LiB₆C (space group Amm2, orthorhombic), for T = 600 K; r²SCAN; frequency at which the normalised accumulated lattice thermal conductivity for 100 nm crystallites reaches 50%: 207 cm-1; frequency at which the normalised accumulated lattice thermal conductivity for 100 nm crystallites reaches 90%: 617 cm-1
α-Pb₃V₂O₈ (space group C2, monoclinic); r²SCAN (remark: signs depend on the cell's orientation); ionic Pockels coefficient r61: -4.68 pm/V; ionic Pockels coefficient r12: -4.00 pm/V; ionic Pockels coefficient r22: 2.63 pm/V; ionic Pockels coefficient r41: 2.91 pm/V; ionic Pockels coefficient r52: 2.02 pm/V; ionic Pockels coefficient r43: -2.22 pm/V
Ca₂Pd₅Cu₂In (space group P4/mbm, tetragonal), dilute-limit Zr incorporation; r²SCAN (remark: it replaces Ca); solution enthalpy at the solid solubility limit: 0.98 eV; misfit volume ΔV: -5.8 Å³ per solute atom
Ca2MgIr4Sn3 (space group P-4m2); r²SCAN; volume: 21 A^3/atom
SnV₂S₆ (space group C2/m, monoclinic), antiferromagnetic order between adjacent (010) planes; r2SCAN+D3(BJ) (remark: doubtful: the average over energy may be far from the value at the Fermi level itself, and can even change the other way); D(E) averaged from about 0.4 eV below to about 0.4 eV above EF: 0.484 states/eV per atom
ordered Hf₀.₇₅Zr₀.₂₅S₂ (space group R3̄m, rhombohedral), point defect Sᵢ, under the most favorable growth conditions for the defect; r2SCAN+rVV10 with HSE06 band edges (remark: further charges may be stable); E_f(q = 0, EF = E_VBM): 1.45 eV; E_f(q = -2, EF = E_VBM): 4.95 eV
Zn₄In₂O₇ (space group P6₃/mmc, hexagonal); r2SCAN + spin-orbit coupling (remark: The undoped crystal's own electrons and holes change the coefficient by 10 μV/K or more up to 10¹⁸ per cm³ at 900 K, and the second set's often at heavier doping and lower temperature too. Those values hang on the gap, and on giving electrons and holes the same relaxation time. r2SCAN usually makes a gap too narrow); Sa (undoped, 600 K): -782 uV/K; Sa (undoped, 900 K): -513 uV/K
Nb₄FeGe (space group P4/mcc, tetragonal); r²SCAN; volume: 17 A^3/atom
FeB4 (space group Immm); r²SCAN; incompressibility: 285 GPa [lab value: FeB4 (orthorhombic Pnnm): bulk modulus = 252 GPa (300 K, single crystal X-ray diffraction in diamond anvil cell)]
Cu₆Au₁₂Ge (space group R3̄, rhombohedral); r²SCAN; electronic DOS at the Fermi energy: 0.28 per eV per atom
Ba₃MgMo₂O₉ (space group C2, monoclinic); r2SCAN+U; fractional change in magnetic moment per fractional change in volume: 0.54; B: 133 GPa
LaPdPt₃B (space group P6/mmm, hexagonal); r²SCAN; calculated band-gap energy (incl. SOC): 0.00 eV